Simulation summary

r2SCAN meta-GGA predicts that Sr2Pd3AgAs4 (space group P-4m2) has an interband ε2 at 0.5 eV of 53, an interband ε2 at 0.75 eV of 45, an interband ε2 at 1 eV of 43, an interband ε2 at 1.25 eV of 27, an interband ε2 at 1.5 eV of 16 and an interband ε2 at 2 eV of 7.1.
r2SCAN meta-GGA gives Pt4Cu5 (space group I4/mmm) a distance between the nearest platinum and copper atoms of 2.55 Å and a shortest Cu–Cu distance of 2.58 Å.
r2SCAN meta-GGA predicts that trigonal RhIr2O6 (space group P321) has a plasma energy of 1.26 eV, a Fermi velocity vF (rms) of 1.17 ×10⁵ m/s, a ρλ of 39.3 ×10⁻¹⁶ Ω m², a smallest principal plasma frequency of 1.05 eV, an ωp,max of 1.59 eV and a ρλ product along the best axis of 25.8 ×10⁻¹⁶ Ω m².
r2SCAN meta-GGA predicts that trigonal Ba2H3Br (space group P-3m1) has a hole effective mass mh* in the (001) plane of 0.33 m_0 and an effective mass of holes in the c direction of 32 m_0.
Experiment gives HoRh2 (Fd-3m) a volume of 17.06 Å³/atom (diffraction). r2SCAN meta-GGA gives HoRh2 (space group Fd-3m) a cell volume per atom of 17.3 Å3/atom.
r2SCAN meta-GGA gives Zr2TiV3N8 (space group Cm) a density of electronic states g(E) within roughly 0.4 eV on either side of the Fermi level of 0.404 states/eV per atom.
r2SCAN meta-GGA gives hexagonal VCrCo6 (space group P-6m2) a cell volume per atom of 10.9 Å3/atom.
HSE06 hybrid DFT gives the (0001) surface of La2CF2 (space group P-3m1) (ending in F over La, from the bulk band edges) a valence band maximum below the vacuum level of 3.82 eV.
r2SCAN meta-GGA predicts that orthorhombic Ca2HfO4 (space group Pbca) has a static k value of 17.9.
HSE06 hybrid DFT predicts that cubic NaAc2RuSe6 (space group Fm-3m) (remark: not the ground state) has a magnetic moment per atom of 0.30 Bohr magnetons per atom.
r2SCAN+rVV10 predicts that monoclinic PbIBr2 (space group C2/m) has a mean atoms-in-molecules (AIM) charge on Pb of 1.19 e, a mean atoms-in-molecules (AIM) charge on I of 0.00 e and a mean atoms-in-molecules (AIM) charge on Br of -0.60 e.
DFT (PBEsol) predicts that orthorhombic ordered Cd0.5Hg0.5Se0.25Te0.75 (space group Amm2) has an optical reflectivity at a wavelength of 589 nm of 35.18 %, a 589 nm refractive index of 3.164, a k (589 nm) of 1.478, a 193 nm refractive index of 1.366 and a k (193 nm) of 2.213.